{"compound": "C4H3N3", "space_group": "Pc", "method": "r2SCAN+rVV10", "E_above_hull [meV per atom]": 247, "cohesion energy [eV atom⁻¹]": 5.15, "volumetric mass density [g/cm³]": 1.52}
{"compound": "orthorhombic Fe7PdB4", "space_group": "Imma", "system": "middle impurity pair", "method": "SevenNet-0 (machine-learned potential)", "defect pairing energy (negative when pairing is favourable) [eV]": -0.161}
{"compound": "junction between In0.875Al0.125P0.25Sb0.75 and MgSe0.25Te0.75 on a (110) CdSe0.5625Te0.4375 substrate", "method": "HSE06 + SOC", "ΔEv (In0.875Al0.125P0.25Sb0.75 relative to MgSe0.25Te0.75) [eV]": 1.450, "calculated energy gap of In0.875Al0.125P0.25Sb0.75 [eV]": 0.400, "calculated energy gap of MgSe0.25Te0.75 [eV]": 2.841}
{"compound": "monoclinic Ba2MnH7", "space_group": "Cm", "method": "r2SCAN", "minimum optical phonon frequency ω_min at the Γ point (imaginary modes negative) [cm⁻¹]": 54.80, "average ε∞": 4.360, "isotropically averaged refractive index n(λ → ∞)": 2.088}
{"compound": "Li2Nb3Cl9", "space_group": "C2/m", "method": "r2SCAN", "Nb 4d PDOS per atom integrated over occupied states": 3.8, "niobium 4d band centre (filled states only, valence band top at zero) [eV]": -3.11, "Cl 3p PDOS per atom integrated over occupied states": 5.4, "chlorine 3p band centre (filled states only, valence band top at zero) [eV]": -4.29}
{"compound": "tetragonal RhIn3", "space_group": "P4_2/mnm", "method": "HSE06 + SOC", "intrinsic Saa(300 K) [uV/K]": -8, "intrinsic Saa(600 K) [uV/K]": -16, "intrinsic Saa(900 K) [uV/K]": -24, "thermoelectric power of the undoped crystal parallel to the c axis at 300 K [uV/K]": 6, "thermoelectric power of the undoped crystal parallel to the c axis at 600 K [uV/K]": 12, "thermoelectric power of the undoped crystal parallel to the c axis at 900 K [uV/K]": 11}
{"compound": "B2 CoAl", "space_group": "Pm-3m", "system": "biaxially strained by +3% in the (111) plane, cell otherwise fixed", "method": "HSE03", "N(E) within ~0.2 eV of EF [states/eV per atom]": 0.249, "mean Fermi velocity ⟨vF⟩ [10⁵ m/s]": 3.201, "strain energy per atom [meV per atom]": 29.71, "average in-plane stress (tensile positive) [GPa]": 13.26}
{"compound": "monoclinic CsYP2O7", "space_group": "P2_1/c", "method": "r2SCAN", "zz component of the Cs electric-field-gradient tensor in its principal axis system [×10²¹ V/m²]": -6.53, "Cs-site field-gradient asymmetry parameter": 0.41, "unsigned quadrupole coupling constant (QCC) of Cs [MHz]": 0.542, "maximum cesium nuclear quadrupole resonance (NQR) frequency [MHz]": 0.114, "zz component of the Y electric-field-gradient tensor in its principal axis system [×10²¹ V/m²]": 3.04, "Y-site field-gradient asymmetry parameter": 0.49}
{"compound": "hexagonal TaFe6P4", "space_group": "P-6m2", "method": "r2SCAN", "DOS at the Fermi level [per eV per atom]": 0.54}
{"compound": "cubic Mn3Ga", "space_group": "Fm-3m", "system": "external pressure of 3 GPa", "method": "PBEsol+DMFT", "calculated VBM–CBM gap [eV]": 0.00, "observed": "Mn3Ga (tetragonal DO22, I4/mmm) at ambient pressure: band gap 0 eV (a metal, no gap)"}
{"compound": "VO2F", "space_group": "P1", "method": "r2SCAN", "mean net atomic charge of V from Bader analysis [e]": 2.39, "mean net atomic charge of O from Bader analysis [e]": -0.85, "mean net atomic charge of F from Bader analysis [e]": -0.68}
{"compound": "hexagonal Ni3Sn", "method": "r2SCAN", "elastic shear modulus [GPa]": 74, "elastic modulus [GPa]": 197}
{"compound": "cubic ZnMn2Te4", "space_group": "Fd-3m", "method": "r2SCAN+rVV10", "d(log moment)/d(log volume)": 0.53, "hydrostatic bulk modulus [GPa]": 53.6}
{"compound": "monoclinic In2S3", "space_group": "C2/m", "system": "+1% biaxial strain parallel to (001)", "method": "r2SCAN", "remark": "without LO-TO splitting", "top zone-centre optical mode [cm⁻¹]": 308, "observed": "unstrained In2S3 (beta, I41/amd): highest zone-centre phonon 368 cm⁻¹ (300 K, Raman)"}
{"compound": "Al3BP4", "space_group": "Pmm2", "method": "PBEsol", "mean atomic volume [Å3/atom]": 18.0}
{"compound": "hexagonal BaNiFe10TcO19", "space_group": "P6_3mc", "method": "r2SCAN", "largest atom-resolved magnetic moment [μ_B]": 3.81, "volume magnetization μ0M [T]": 0.64, "ferromagnetic stabilization energy relative to the lowest competing magnetic order [meV per magnetic atom]": -326}